[rev-vdW-DF2] BN in P63/mmc: calculated direct band gap = 5.096 eV; vs experiment: BN (hexagonal (h-BN), P63/mmc): smallest direct gap 6.4 eV (film, 300 K, photocurrent spectroscopy)
[HSE06] B2NP in P3m1, at 1.5 GPa: calculated direct band gap = 1.940 eV
[HSE06@PBE] tetragonal Cs2BaPbCl6 in P4/mmm, no. 123, at a pressure of 4 GPa: calculated direct band gap = 3.083 eV
[HSE06@PBE] zinc-blende cadmium selenide in F-43m, no. 216, -0.8% biaxial strain parallel to (001): calculated direct band gap = 1.362 eV; vs experiment: unstrained CdSe (zincblende, F-43m): band gap 1.7 eV (300 K)
[r2SCAN] hexagonal La2O3 in P-3m1, +2.4% biaxial strain in the (0001) plane, other dimensions held: calculated direct band gap = 4.366 eV; vs experiment: La2O3 (C-form, Ia-3): optical gap 5.6 eV (film, onset of strong absorption, UV absorption edge)
[AM05] orthorhombic CaGe6N8 in Imm2, no. 44: calculated direct band gap = 3.199 eV
[PBEsol] monoclinic GaScSi2O7 in C2, no. 5: calculated direct band gap = 3.886 eV
[PBEsol] antifluorite lithium oxide: calculated direct band gap = 5.330 eV
[GW (G0W0 from PBE)] tetragonal Al2PSb in P-4m2, no. 115, +2% strain along [100], no Poisson relaxation: calculated direct band gap = 1.124 eV
[GW (G0W0 from PBE)] rhombohedral zinc silicon nitride (ZnSiN2) in R3m, no. 160, +1.5% biaxial strain parallel to (0001): calculated direct band gap = 1.750 eV
[HSE06@PBE] hexagonal B6N5P in P-6m2, no. 187: calculated direct band gap = 0.683 eV
[TPSS] c-boron phosphide, at a pressure of 8 GPa: calculated direct band gap = 3.776 eV; vs experiment: BP (F-43m): smallest direct gap 4.25 eV (film, photo- and electroreflectance)
[HSE06] trigonal Ge5Si7 in P3m1, no. 156, -2% axial strain in the [1-100] direction: calculated direct band gap = 1.059 eV
[HSE06@PBE] Na3BN2 in P21/c, -0.8% biaxial strain in the (100) plane: calculated direct band gap = 3.065 eV
[vdW-DF-cx] trigonal ScAl3N4 in P3m1, no. 156: calculated direct band gap = 2.958 eV
[PBE0] monoclinic BaSrHfTiO6 in Cm, no. 8: calculated direct band gap = 4.750 eV